crystal	symmetry	case	functional	result	observed
zinc silicon nitride	R3̄m	(112̄0) plane strained biaxially by -1%	GGA-PBEsol	shear modulus (Hill average) 139.3 GPa; Young's modulus (Hill average) 356.7 GPa; energy relative to the unstrained cell 3.591 meV/atom; mean in-plane stress, positive in tension -6.056 GPa; Poisson's ratio (Hill average) 0.281	-
Sr3MgO4	Pm-3m	-	SevenNet-l3i5+D3(BJ) (machine-learned potential)	shear modulus (Hill average) 60.94 GPa; Young's modulus (Hill average) 150.2 GPa; Poisson's ratio (Hill average) 0.232; longitudinal speed of sound in a polycrystal 6.119 km/s; transverse speed of sound in a polycrystal 3.613 km/s; elastic Debye temperature 476.8 K	-
Cu₂ScGaO₄	R3̄m	1/1 SL	GGA-PBEsol	shear modulus (Hill average) 51.40 GPa; Young's modulus (Hill average) 139.0 GPa; elastic constant C11 219.7 GPa; elastic constant C12 82.04 GPa; elastic constant C13 111.4 GPa; elastic constant C33 445.2 GPa	-
antifluorite magnesium silicide	-	-	GGA-PBEsol	shear modulus (Hill average) 44.71 GPa; Young's modulus (Hill average) 106.2 GPa; elastic constant C11 117.6 GPa; elastic constant C12 26.06 GPa; elastic constant C44 44.01 GPa; highest zone-centre vibration of the computed cell 325.2 cm⁻¹	shear modulus = 47.6 GPa (single crystal, isotropic average of measured single-crystal elastic constants), Young's modulus = 117.7 GPa, C11 = 121 GPa, C12 = 22 GPa (300 K), C44 = 46.4 GPa (300 K)
ScCo2Si2	I4/mmm	-	PET-OMAD-S (machine-learned potential)	shear modulus (Hill average) 94.51 GPa; Young's modulus (Hill average) 237.4 GPa; elastic constant C11 261.8 GPa; elastic constant C12 111.8 GPa; elastic constant C13 107.2 GPa; elastic constant C33 284.4 GPa	-
HfWAlC	P6̄m2	-	PET-OMAD-S (machine-learned potential)	shear modulus (Hill average) 106.4 GPa; Young's modulus (Hill average) 264.1 GPa; elastic constant C11 298.0 GPa; elastic constant C12 91.29 GPa; elastic constant C13 117.6 GPa; elastic constant C33 280.6 GPa	-
Ga4AsP3	P-43m	-	GGA-PBEsol	shear modulus (Hill average) 50.56 GPa; Young's modulus (Hill average) 125.5 GPa; highest zone-centre vibration of the computed cell 350.3 cm⁻¹; energy of mixing from GaAs and GaP in the F-43m structure 6.413 meV/atom; Poisson's ratio (Hill average) 0.241; Vickers hardness (empirical estimate) 7.635 GPa	-
zinc-blende indium phosphide	-	uniaxially strained by +1% along [111]	GGA-PBEsol	shear modulus (Hill average) 32.28 GPa; Young's modulus (Hill average) 83.16 GPa; energy relative to the unstrained cell 0.761 meV/atom; uniaxial stress, positive in tension 1.047 GPa; Poisson's ratio (Hill average) 0.288	unstrained InP (F-43m): shear modulus = 33 GPa, Young's modulus = 89 GPa, Poisson's ratio = 0.292 (isotropic average of measured elastic constants)
KAuF4	I4/mcm	-	PET-OMAD-S (machine-learned potential)	shear modulus (Hill average) 9.75 GPa; Young's modulus (Hill average) 25.53 GPa; elastic constant C11 29.53 GPa; elastic constant C12 16.40 GPa; elastic constant C13 18.12 GPa; elastic constant C33 39.73 GPa	-
HfSiC₂	P3m1	-	GGA-PBEsol	shear modulus (Hill average) 61.22 GPa; Young's modulus (Hill average) 164.0 GPa; elastic constant C11 284.6 GPa; elastic constant C12 102.3 GPa; elastic constant C13 131.3 GPa	-
Sn3SiO8	Immm	-	rigid-ion Morse (force field)	shear modulus (Hill average) 114.5 GPa; Young's modulus (Hill average) 294.0 GPa; highest zone-centre vibration of the computed cell 931.8 cm⁻¹; energy of mixing from SnO2 and SiO2 in the P42/mnm structure 75.82 meV/atom; Poisson's ratio (Hill average) 0.283; longitudinal speed of sound in a polycrystal 7.688 km/s	-
cadmium sulfide	Cmc2₁	-	GGA-PBEsol	shear modulus (Hill average) 17.10 GPa; Young's modulus (Hill average) 46.94 GPa; highest zone-centre vibration of the computed cell 296.6 cm⁻¹; Poisson's ratio (Hill average) 0.373; longitudinal speed of sound in a polycrystal 4.177 km/s; transverse speed of sound in a polycrystal 1.881 km/s	CdS (P63mc): Young's modulus = 45 GPa; CdS (hexagonal, P63mc): shear modulus = 15 GPa (polycrystal, 293 K), Poisson's ratio = 0.38 (polycrystal, 293 K); CdS (hexagonal, point group 6mm, P63mc): longitudinal speed of sound = 4500 m/s (single crystal, extensional mode); CdS (wurtzite, P63mc): transverse speed of sound = 1.84 km/s
cubic gallium arsenide	-	uniaxially strained by -1% along [110]	GGA-PBEsol	shear modulus (Hill average) 43.18 GPa; Young's modulus (Hill average) 107.9 GPa; energy relative to the unstrained cell 0.906 meV/atom; Poisson's ratio (Hill average) 0.249; longitudinal speed of sound in a polycrystal 4.929 km/s	unstrained GaAs (F-43m): Poisson's ratio = 0.24, longitudinal speed of sound = 5.09 km/s (298 K); unstrained GaAs (zincblende, F-43m): shear modulus = 48.8 GPa (isotropic polycrystal average), Young's modulus = 120 GPa
CaMg3S4	Pm-3m	-	PET-OMAD-S (machine-learned potential)	shear modulus (Hill average) 48.87 GPa; Young's modulus (Hill average) 120.5 GPa; highest zone-centre vibration of the computed cell 357.3 cm⁻¹; energy of mixing from CaS and MgS in the Fm-3m structure 55.14 meV/atom; Poisson's ratio (Hill average) 0.233; longitudinal speed of sound in a polycrystal 7.252 km/s	-
W₃Mo₅N₈	C2/m	-	PET-OMAD-S (machine-learned potential)	shear modulus (Hill average) 206.3 GPa; Young's modulus (Hill average) 518.7 GPa; Poisson's ratio (Hill average) 0.257; longitudinal speed of sound in a polycrystal 7.237 km/s; transverse speed of sound in a polycrystal 4.139 km/s; elastic Debye temperature 638.7 K	-
Ag₄Br₃Cl	Pm3̄m	-	GFN1-xTB (tight binding)	shear modulus (Hill average) 9.61 GPa; Young's modulus (Hill average) 27.23 GPa; energy of mixing from AgCl and AgBr in the Fm-3m structure -4.794 meV/atom; Poisson's ratio (Hill average) 0.417; longitudinal speed of sound in a polycrystal 3.349 km/s; transverse speed of sound in a polycrystal 1.264 km/s	-
SrFI	P4/nmm	-	PET-OMAD-S (machine-learned potential)	shear modulus (Hill average) 14.25 GPa; Young's modulus (Hill average) 35.03 GPa; elastic constant C11 64.37 GPa; elastic constant C12 10.98 GPa; elastic constant C13 12.66 GPa; elastic constant C33 20.12 GPa	-
Si₃NbN₄	Pm3̄m	-	PET-OMat-S (machine-learned potential)	shear modulus (Hill average) 60.16 GPa; Young's modulus (Hill average) 161.5 GPa; elastic constant C11 305.9 GPa; elastic constant C12 103.7 GPa; elastic constant C44 41.90 GPa; Poisson's ratio (Hill average) 0.343	-
matlockite (PbFCl)	P4/nmm	-	GGA-PBEsol	shear modulus (Hill average) 21.23 GPa; Young's modulus (Hill average) 56.71 GPa; elastic constant C11 88.07 GPa; elastic constant C12 46.39 GPa; elastic constant C13 45.56 GPa	-
Mg₂Ni₃N	R3̄m	-	SevenNet-0 (machine-learned potential)	shear modulus (Hill average) 56.61 GPa; Young's modulus (Hill average) 151.1 GPa; elastic constant C11 223.6 GPa; elastic constant C12 103.3 GPa; elastic constant C13 101.4 GPa; elastic constant C33 332.3 GPa	-
Li₂AuSn	F4̄3m	-	PET-OMAD-S (machine-learned potential)	shear modulus (Hill average) 24.19 GPa; Young's modulus (Hill average) 64.36 GPa; elastic constant C11 73.29 GPa; elastic constant C12 58.03 GPa; elastic constant C44 49.72 GPa; Poisson's ratio (Hill average) 0.330	-
HfNbCN	I4₁md	-	PET-OMat-S (machine-learned potential)	shear modulus (Hill average) 154.6 GPa; Young's modulus (Hill average) 386.3 GPa; elastic constant C11 565.4 GPa; elastic constant C12 122.6 GPa; elastic constant C13 118.4 GPa; elastic constant C33 473.2 GPa	-
TaW₂Mo	Pmmm	-	PET-OMAD-S (machine-learned potential)	shear modulus (Hill average) 96.23 GPa; Young's modulus (Hill average) 256.9 GPa; Poisson's ratio (Hill average) 0.335; longitudinal speed of sound in a polycrystal 4.813 km/s; transverse speed of sound in a polycrystal 2.399 km/s; elastic Debye temperature 318.0 K	-
Ta₂WPtSi₃Ge	Pm	-	PET-OMat-S (machine-learned potential)	shear modulus (Hill average) 50.36 GPa; Young's modulus (Hill average) 138.8 GPa; highest zone-centre vibration of the computed cell 432.0 cm⁻¹	-